crystal  symmetry  case  method  remark  result  observed
monoclinic Nb6CP2  C2/m, monoclinic  -  r2SCAN  -  permittivity at 633 nm (ε1) 2.0; permittivity at 633 nm (ε2) 26  -
HfZr2Pt4Sb4  I-42m  holes  HSE06 + SOC  -  Seebeck coefficient at 300 K (doping 1e+18 per cm³) 512 μV/K; Seebeck coefficient at 300 K (doping 1e+19 per cm³) 319 μV/K; Seebeck coefficient at 300 K (doping 1e+20 per cm³) 154 μV/K; Seebeck coefficient at 300 K (doping 1e+21 per cm³) 55 μV/K  -
triclinic Cu2Ti3WP6O24  P1, triclinic  -  r2SCAN+U  -  mean Bader charge (Cu) 0.79 e; mean Bader charge (Ti) 2.51 e; mean Bader charge (W) 2.69 e; mean Bader charge (P) 3.91 e; mean Bader charge (O) -1.47 e  -
orthorhombic Ru6Nb5Ta  Immm, orthorhombic  99Ru Mössbauer parameters  r2SCAN  -  mean isomer shift against Ru metal 0.03 mm/s  -
Sr2Al2SiO7  P21  -  r2SCAN  -  hole mass (at 5° from a) 4.0 m_e; hole mass (along b) 5.6 m_e; hole mass (at 5° from the normal to the ab plane) 48 m_e  -
tetragonal CdSO4  I-4, tetragonal  -  PBEsol  -  density 3.256 g/cm³; mean distance to the nearest neighbour 1.604 Å; lattice constant a 5.293 Å; lattice constant c 7.589 Å; mean distance from the Cd site to its 4 nearest neighbours 2.168 Å  CdSO4 (orthorhombic, Pmn21): density = 4.691 g/cm³
GaP  -  titanium diffusing interstitially, q=+1, unpaired electrons: 3  r2SCAN  -  migration barrier (in all three dimensions) 1.77 eV  -
rhombohedral In4ScCaO8  R3m, rhombohedral  -  r2SCAN  -  permittivity at 633 nm (ε1) 2.0; permittivity at 633 nm (ε2) 0.55  -
trigonal InCu8Sc3  P3m1, trigonal  -  r2SCAN  -  absorption of a small sphere in water (400 to 700 nm) 19 μm²/μm³; absorption of a small sphere in water (700 to 1350 nm) 4.6 μm²/μm³  -
orthorhombic NbHfCo4Si4  Cmmm, orthorhombic  +2.4% uniaxial strain along [100]  PBEsol  -  lowest optical phonon at the zone centre (negative if imaginary) 112.2 cm⁻¹  -
HfZrO4  Pc  Al on Zr's site next to Mg on Hf's site, an ordered alloy  r2SCAN  Al_Zr–Mg_Hf can rearrange into a lower defect  binding energy (positive if they attract) (Al_Zr(-1) + Mg_Hf(-2) → Al_Zr–Mg_Hf(-3)) -0.09 eV  -
goethite (FeO2H)  -  at 600 K  r2SCAN+U  -  cubic forces at classical thermal displacements percent of harmonic 26  -
V6FeIn  Pm-3  -  r2SCAN  -  colour CIELAB (L*) 83; colour CIELAB (a*) 1; colour CIELAB (b*) 3; colour CIELAB (C*) 3  -
Ta2Pd  Fmmm  -  optB88-vdW  -  volume 17.0 Å³/atom  -
tetragonal TlCs4I4Cl  I4, tetragonal  +1.6% uniaxial strain along [100]  HSE06  -  lowest optical phonon at the zone centre (negative if imaginary) 25.59 cm⁻¹  -
rhombohedral AuZr2P  R-3m, rhombohedral  -  r2SCAN  -  absorption of a small sphere in water (400 to 700 nm) 16 μm²/μm³; absorption of a small sphere in water (700 to 1350 nm) 5.1 μm²/μm³  -
VCrMn2  Fm-3m  -  r2SCAN  -  permittivity at 633 nm (ε1) 9.2; permittivity at 633 nm (ε2) 23  -
Fm-3m NaCl(100) on I-4 InPS4(100)  -  -  r2SCAN+rVV10 with HSE06 band edges  -  valence offset (film less substrate) -0.0998 eV; conduction offset (film less substrate) 3.12 eV  -
trigonal In2Ti4ON  P-3m1, trigonal  -  r2SCAN  -  volume 14.3 Å³/atom  -
cubic quadruple perovskite Mn7SrO12  -  -  r2SCAN+U  -  rms displacement along one axis at 0 K (Sr) 0.037 Å; rms displacement along one axis at 0 K (Mn) 0.039 Å; rms displacement along one axis at 0 K (O) 0.056 Å  -
tetragonal Zn3HfIn2  P4/mmm, tetragonal  -  r2SCAN  -  volume 19.0 Å³/atom  -
beta1-ZnNi  -  -  r2SCAN  -  volume 11.6 Å³/atom  volume = 12.19 Å³/atom (diffraction)
ZnF2 (110) (P42/mnm)/BaS3 (100) (P-421m) interface  -  -  r2SCAN+rVV10  -  work of separation 1.10 J/m²; shortest distance across 2.35 Å; interface dipole 0.927 eV  -
monoclinic InLaSe3  P21/m, monoclinic  -  r2SCAN  -  mean electron mass 0.87 m_e  -
Ca2CoSi  R3m  -  r2SCAN+rVV10  -  resistivity times mean free path along worst axis 37.1 ×10⁻¹⁶ Ω m²  -
monoclinic Au3F8  P21/c, monoclinic  -  r2SCAN+rVV10  -  net moment 0.09 μB/atom  -
FeSi2  P4/mmm  -  rMS-RPBEl  -  density of states within about 0.4 eV of the Fermi level 0.378 states/eV per atom  -
monoclinic InNaRb2Br4  P2/m, monoclinic  -  PBEsol  -  volume 35.2 Å³/atom  -
orthorhombic Rh5NiTa2  Pbam, orthorhombic  -  r2SCAN  -  theoretical band gap with spin-orbit coupling 0.00 eV  -
monoclinic Gd2GeO5  P21/c, monoclinic  -  HSE06  -  electronic permittivity 3.63; refractive index 1.91; birefringence 0.031; reflectance below the gap 0.097; electronic polarisability 12.2 Å³ per formula unit  refractive index = 1.941
monoclinic MoF6·H2O  Cm, monoclinic  -  r2SCAN+rVV10  -  density 3.38 g/cm³; energy above competing phases 44 meV/atom; cohesive energy 4.09 eV/atom  -
AgPdSn  F-43m  -  WC  -  volume 20.2 Å³/atom  -